Calculated properties

With a hybrid's calculation of manganese's light (HSE06 ΔSCF on r2SCAN+U's structure, scaled to measurement), we obtain for SnMgTeO6 (P-31c, trigonal) an energy of Mn²⁺'s emission of 2.185 eV.
With LDA, we obtain for Al3In5P3As5 (Pm, monoclinic) a calculated widest gap near the Fermi level of 0.526 eV and a calculated gap between filled and empty levels of 0.526 eV.
With r2SCAN+rVV10, we obtain for RbLaHgTe3 (Cmcm) a volume of 37.0 Å³ per atom.
With r²SCAN, we obtain for Pd4BaB (Pnma, orthorhombic) a superconducting temperature at other mu star (0.10) of 0.00 K and a superconducting temperature at other mu star (0.16) of 0.00 K.